## HoMo16O44 (R-3, hexagonal axes, 183 atoms per cell, 293 K, diffraction)
Experimental results
unit cell volume: 2755 Å³

## NaYTe4O10 (P42/nbc, 64 atoms per cell, 298 K, diffraction)
Experimental results
unit cell volume: 1076 Å³

## Na2FeCuC6N6 (Fm-3m, Z = 4, diffraction)
Experimental results
unit cell volume: 1006 Å³

## Cs2SnCu3F12 (rhombohedral kagome, R-3m, hexagonal axes, Z = 3, 300 K, hexagonal setting, synchrotron X-ray powder diffraction)
Experimental results
unit cell volume: 897.1 Å³

## CaO (fcc, Fm-3m, 8 atoms per cell, 298 K)
Experimental results
unit cell volume: 111.3 Å³

## Nd2PdO4 (I4/mmm, 14 atoms per cell, X-ray powder diffraction)
Experimental results
unit cell volume: 199.2 Å³

## TbCu2In (MnCu2Al type, Fm-3m, 16 atoms per cell)
Experimental results
unit cell volume: 289.5 Å³

## MnSb2O6 (P321, Z = 3, diffraction)
Experimental results
unit cell volume: 317.2 Å³

## BaMoO4 (H0_4 type, I41/a, 24 atoms per cell)
Experimental results
unit cell volume: 396.8 Å³

## Cu2CoSnSe4 (I-42m, Z = 2, 295 K, powder XRD)
Experimental results
unit cell volume: 364.4 Å³

## AlP (F-43m, Z = 4, single crystal, grown from gallium solution, X-ray diffraction)
Experimental results
unit cell volume: 163 Å³

## FeAl2O4 (H1_1 (spinel type), Fd-3m, 56 atoms per cell, diffraction)
Experimental results
unit cell volume: 535.4 Å³